Formula	Space group	System	Method	Remark	Result	lab value
Pt4Pd4Bi	I4/mmm	(110) face, 12.0 Å thick film	GGA-PBEsol	-	density of states within about 0.2 eV of the Fermi energy 1.138 states/eV per atom	-
TiNi2	Immm	-	r²SCAN	-	density of states within about 0.2 eV of the Fermi energy 0.647 states/eV per atom; Fermi velocity averaged over the Fermi surface 3.167 10⁵ m/s	-
Hf2S3	C2/m	-	HSE	-	density of states within about 0.2 eV of the Fermi energy 0.336 states/eV per atom	-
Co2MnPd	P4/nmm	-	HSE	-	density of states within about 0.2 eV of the Fermi energy 0.305 states/eV per atom; spin polarisation of the electronic states near the Fermi level -40.29 %; largest on-site spin moment 3.469 Bohr magnetons	-
IrAu7	Fm-3m	-	WC	-	density of states within about 0.2 eV of the Fermi energy 0.568 states/eV per atom	-
IrPtGe2Si2	R-3m	-	r2SCAN-L	-	density of states within about 0.2 eV of the Fermi energy 0.212 states/eV per atom	-
HfWTi2Si4	Pmm2	-	HSE	-	density of states within about 0.2 eV of the Fermi energy 0.350 states/eV per atom	-
TaIr2Al3	P4/mmm	-	r²SCAN	-	density of states within about 0.2 eV of the Fermi energy 0.184 states/eV per atom	-
In3TePS	P3m1	-	r²SCAN	doubtful	density of states within about 0.2 eV of the Fermi energy 0.277 states/eV per atom	-
manganese aluminum boride MAB phase	Cmmm	uniaxial [100] strain of +2%	GGA-PBEsol	-	density of states within about 0.2 eV of the Fermi energy 0.545 states/eV per atom; spin polarisation of the electronic states near the Fermi level 22.39 %; largest on-site spin moment 0.359 Bohr magnetons; energy relative to the unstrained structure 4.038 meV/atom; stress along the uniaxial loading direction (positive for tension) 7.316 GPa	unstrained Mn2AlB2 (Cmmm): ordered moment 0.71 μB (for Mn, 1.6 K, neutron powder diffraction)
Rh	R-3m	at 4.5 GPa	TASK	-	density of states within about 0.2 eV of the Fermi energy 1.415 states/eV per atom; Fermi velocity averaged over the Fermi surface 4.337 10⁵ m/s	-
Ti6Ga2C	P-62m	-	DFT-LDA	-	density of states within about 0.2 eV of the Fermi energy 0.825 states/eV per atom	-
RhSn2	I4/mcm	(001) biaxial strain, ε = -1%	HSE	-	density of states within about 0.2 eV of the Fermi energy 0.300 states/eV per atom; energy relative to the unstrained structure 3.149 meV/atom; direction-averaged in-plane stress σip (positive for tension) -2.602 GPa	-
TaMo2W3	P4/mmm	in the TaNb2W3 lattice	SCAN	-	density of states within about 0.2 eV of the Fermi energy 0.422 states/eV per atom	-
MoCo4Al5	P4/mmm	ε_biax = +2.4% in the (001) plane, all other strains zero	HSE03	-	density of states within about 0.2 eV of the Fermi energy 0.366 states/eV per atom; energy relative to the unstrained structure 19.37 meV/atom; direction-averaged in-plane stress σip (positive for tension) 10.28 GPa	-
AgCu2SbTe4	I-42m	-	PBEsol+D3	-	density of states within about 0.2 eV of the Fermi energy 0.283 states/eV per atom	-